Computed values

According to PBEsol, tetragonal Pb6S3Se2Te in P4/mmm, No. 123 has a computed band gap of 0.00 eV.
According to HSE06, KY2CuS4 in Cmcm has a net magnetization of 0.00 μ_B/atom.
At the r2SCAN level, the (001) surface of tetragonal NaIr2B2 in I4/mmm, No. 139 shows a work function Φ of 1.62 eV.
At the G0W0@r2SCAN, before the exciton level, monoclinic YH2Cl in P21/m, No. 11 shows a computed Eg (G0W0, no excitonic correction) of 5.04 eV.
At the r2SCAN level, AlF3 in Fd-3m shows a cell volume per atom of 14.0 Å³ per atom. When AlF3 (R-3c) is measured, the volume is 10.90 Å³/atom (diffraction).
According to r2SCAN, ScBeSi in P63/mmc has a smallest principal value of the phonon-limited resistivity tensor at room temperature of 13.08 μΩ·cm, a maximum-to-minimum directional resistivity ratio of 1.36, a r2SCAN electron-phonon resistivity at 77 K in the Ziman approximation of 0.92 μΩ·cm, a phonon-limited temperature coefficient of resistivity α (r2SCAN, 300 K) of 0.432 % per K, a τ_Drude (300 K, r2SCAN) of 15.1 fs and a ħω_p (r²SCAN) of 4.75 eV.
At the PET-OMAD-S (machine-learned potential) level, Sr2NBr in R-3m shows a K0 of 48 GPa.
According to PET-MAD-S 1.6 (machine-learned potential), rutile SnO2 in P42/mnm (+1% uniaxial strain along [001], other dimensions held) has a lowest zone-center optical phonon frequency (negative if imaginary) of 125.1 cm⁻¹.
According to r2SCAN, cubic Pb2CrOsO6 in Fm-3m, No. 225 has a computed band gap of 0.88 eV.
According to r2SCAN, perovskite calcium hafnium sulfide has a formation enthalpy of -2.04 eV atom⁻¹.
According to rev-vdW-DF2, a sheet of orthorhombic silver difluoride (1L) has an energy of cleavage of 0.55 J/m2.
At the r2SCAN+rVV10 level, cubic disodium oxide (Na2O) in Fm-3m, No. 225 shows a theoretical density of 2.50 g/cm^3, an energy relative to competing phases of -392 meV per atom and a cohesive energy Ec of 3.09 eV atom⁻¹. As measured, it has a density of 2.395 g/cm³ and a cohesive energy of 3.03 eV per atom (heats of formation).
According to r2SCAN+rVV10, monoclinic UO2(OH)2·H2O in Cc, No. 9 has a formation enthalpy of -1.90 eV atom⁻¹. Experimentally, UO3(H2O)2 (phase not stated) has a formation enthalpy of -446.2 kcal/mol (298 K).
According to r2SCAN, orthorhombic CoRuO4 in Cmmm, No. 65 has a net magnetization of 0.00 μ_B/atom.
At the PBEsol level, tetragonal calcium tungsten oxide (CaWO4) in I41/a, No. 88 shows a K0 of 82 GPa. In the lab, CaWO4 (I41/a) shows a bulk modulus of 78 GPa.
At the PBEsol level, trigonal BaAlGeH in P3m1, No. 156 (pressurized to 4 GPa) shows a cell volume per atom of 19.3 Å³ per atom. When BaAlGeH (P3m1) at ambient pressure is measured, the volume is 21.32 Å³/atom (300 K, diffraction).
At the r2SCAN+rVV10 level, Li2Sn(OH)6 in P-3 shows a computed minimum direct band gap of 4.87 eV.
At the PBE level, trigonal InGaN2 in P3m1, No. 156 ((0001) in-plane biaxial strain of -3%) shows a cell volume per atom of 13.3 Å³ per atom.
According to r2SCAN, cubic Mg2FeBr6 in Fm-3m, No. 225 has a theoretical density of 3.995 g/cm^3, a mean distance to the closest neighbouring atom of 2.714 angstrom, a unit-cell parameter a of 9.902 angstrom and an avg. 1NN shell distance (Br site) of 2.489 angstrom.
At the r2SCAN+rVV10 level, LiI3·2H2O in P1 shows a theoretical density of 3.61 g/cm^3, an energy relative to competing phases of 43 meV per atom and a cohesive energy Ec of 3.02 eV atom⁻¹.
According to r2SCAN, monoclinic HfTa2B7 in C2/m, No. 12 has a theoretical density of 11.23 g/cm^3, a cohesive energy Ec of 7.28 eV atom⁻¹ and a total density of states (TDOS) at EF of 0.24 per eV per atom.
At the PBEsol level, fluorite-type strontium dichloride (-4.5% uniaxial strain parallel to [111]) shows a unit-cell parameter a of 6.883 angstrom, a theoretical density of 3.238 g/cm^3, a mean distance to the closest neighbouring atom of 2.908 angstrom, a minimum distance from Cl to its nearest neighbors of 2.908 angstrom, a longest Cl bond length in the first coordination shell of 3.005 angstrom and an average strain perpendicular to the loading direction of 1.769 %. In the lab, unstrained SrCl2 (cubic, Fm-3m) shows a density of 3.052 g/cm³ (298 K). In the lab, unstrained SrCl2 (fluorite type, Fm-3m) shows a = 6.977 Å.
At the PBEsol level, cubic aluminium (Al) in Fm-3m, No. 225 (-1% uniaxial strain parallel to [110]) shows a ρ(300 K) of 2.3 μΩ·cm. Measurements on unstrained Al (fcc, Fm-3m) find a resistivity of 2.7 μΩ cm (bulk).
According to PBEsol, TaNbC2 in P-6m2 has a Debye temperature (elastic) of 502.2 K.